When substitutional fluorine on the oxygen site in M-LiO8Ta3 (crystallographic site 8f, atomic coordinates (0.15, 0.05, 0.06)) is calculated with r²SCAN with HSE06 band edges (remark: further charges may be stable), the charge-state transition level (+/0) referenced to the VBM is 4.61 eV and the charge-state transition level (+/0) under the CBM is 0.33 eV.
When Al3FeMn2 (space group P4/mmm, No. 123) is calculated with PBEsol+DMFT, the long-time d-shell moment in the paramagnet (maximum over sites) is 2.130 Bohr magnetons and the largest instantaneous d-shell magnetic moment is 2.670 Bohr magnetons.
When a neutral Ta vacancy in Ta2Nb5Rh (space group I4/mmm) (32-atom cell) is calculated with r2SCAN, the N(E) within ~0.4 eV of EF is 0.879 states/eV per atom.
We ran HSE06 + SOC on Ag2CdSe2SnTe2 (space group Fmm2, No. 42) and found that its largest eigenvalue of the hole effective mass tensor is 2.1 m_0, its mdh* is 0.35 m_0 and its hole effective density of states (Nv) at 300 K is 5.2e+18 cm⁻³.
When BaCaAl4O8 (space group Imm2) is calculated with r2SCAN, the root-mean-square displacement of Ba along one axis at 0 K is 0.039 angstrom, the root-mean-square displacement of Ca along one axis at 0 K is 0.049 angstrom, the root-mean-square displacement of Al along one axis at 0 K is 0.043 angstrom and the root-mean-square displacement of O along one axis at 0 K is 0.057 angstrom.
We ran r²SCAN+U on GaO3V (space group R-3, No. 148) and found that its atomic volume is 10 Å^3/atom.
When the CuZn/GaN (000-1) interface is calculated with r²SCAN with HSE06 band edges (remark: this method failed its lab check), the n-type SBH is 1.74 eV and the p-type SBH is 1.41 eV.
When Sn-119 Moessbauer spectrometry of LiSe2SnTl (space group C2/m, No. 12) is calculated with r²SCAN+rVV10, the tin isomer shift referenced to SnO2 or CaSnO3 is 3.02 mm/s, the tin quadrupole splitting Δ is 1.04 mm/s, the principal EFG component Vzz at the Sn site is -12.5 ×10²¹ V/m² and the Sn-site field-gradient asymmetry parameter is 0.13.
We ran r²SCAN+rVV10 on Ag2SSe2Sn (space group Cmc21, No. 36) and found that its ratio of bulk to shear moduli (K/G) is 4.31, its longitudinal acoustic velocity is 3.34 km s⁻¹, its shear-wave speed cs is 1.41 km s⁻¹, its average sound velocity is 1.59 km s⁻¹, its Debye temperature is 160 K and its minimum lattice thermal conductivity is 0.39 W/(m K).
We ran r2SCAN on melt-quenched amorphous In0.8Sn0.2O1.6 (remark: a learned potential made the glass) and found that its static relative permittivity is 16.919.
When GeLuRu (space group Pnma, No. 62) is calculated with r2SCAN, the principal EFG component Vzz at the Lu site is -7.56 ×10²¹ V/m², the Lu-site field-gradient asymmetry parameter is 0.59, the size of the Lu NMR quadrupolar coupling CQ is 638 MHz, the highest ν_NQR(Lu) is 132 MHz, the principal EFG component Vzz at the Ru site is 4.14 ×10²¹ V/m² and the Ru-site field-gradient asymmetry parameter is 0.52.
We ran r2SCAN on WNi2Ru (space group P4/mmm) and found that its interband ε2 at 3 eV is 29 and its interband ε2 at 5 eV is 8.2.
When HfO2 (space group Pbca, No. 61) is calculated with r2SCAN, the bulk modulus is 225 GPa. As measured, it has a bulk modulus of 220 GPa (at room temperature, by x-ray diffraction under pressure).
We ran r2SCAN on AgGaZn4 (space group C2/m, No. 12) and found that its interband ε2 at 3 eV is 10 and its interband ε2 at 5 eV is 2.5.
When CaSe6Sn5 (space group C2/m, No. 12) is calculated with HSE06 + SOC, the intrinsic σ/τ at 300 K is 0.00089 ×10¹⁸ per Ω m s, the intrinsic σ/τ at 600 K is 0.099 ×10¹⁸ per Ω m s and the intrinsic σ/τ at 900 K is 0.72 ×10¹⁸ per Ω m s.
We ran r2SCAN on BiCa2O6V (space group Cmc21, No. 36) and found that its frequency of the strongest Raman-active phonon is 849 1/cm, its percentage of the total Raman spectral area in the strongest line is 22, its scattering efficiency of the most intense Raman band is 220 ×10⁻⁹ per cm per sr, its total Raman scattering efficiency is 970 ×10⁻⁹ per cm per sr and its average electronic dielectric constant is 3.85.
We ran N12 on CoHf2Pt (space group P21/m, No. 11) (remark: doubtful: it includes the strain energy of another functional's geometry) and found that its formation energy is -0.8 eV per atom.
We ran HSE06+BSE on ClHgI (space group P21/m, No. 11) and found that its EB of the lowest-lying direct exciton is 0.558 eV.
We ran r2SCAN on Cu2ZnTiS4 (space group I-42m) (remark: signs depend on the cell's orientation) and found that its r41 (electronic contribution) is 2.56 pm/V and its r63 (electronic contribution) is 2.97 pm/V.
When CGe6Si (space group P3m1, No. 156) (under biaxial strain of +1.5% in the (0001) plane, other dimensions fixed) is calculated with HSE06, the calculated band gap is 0.0 eV.
When Si3GeSn2 (space group P3m1) (-2% biaxial strain in the (0001) plane) is calculated with PBEsol, the atomic volume is 24 Å^3/atom.
When Tl2Pb3I8 (space group C2/m) is calculated with r²SCAN+rVV10, the energy above hull (E_hull) is 41 meV/atom, the cohesive energy of the solid is 2.67 eV per atom, the crystallographic density Dx is 5.74 g/cm^3 and the heat of formation with spin-orbit effects included is -0.606 eV per atom.
We ran r²SCAN+U+rVV10 on Cl6LiMoTl (space group C2, No. 5) and found that its Tl 6s electron count per atom (filled states) is 1.9, its DOS-weighted average of E − E_VBM over occupied Tl 6s states is -3.07 eV, its Tl 6p electron count per atom (filled states) is 0.7, its Mo 4d electron count per atom (filled states) is 4.4, its Cl 3p electron count per atom (filled states) is 5.4 and its DOS-weighted average of E − E_VBM over occupied Cl 3p states is -2.42 eV.
We ran r2SCAN on CaLaPtSi3 (space group Fmmm, No. 69) and found that its density of states at the Fermi level is 0.20 per eV per atom.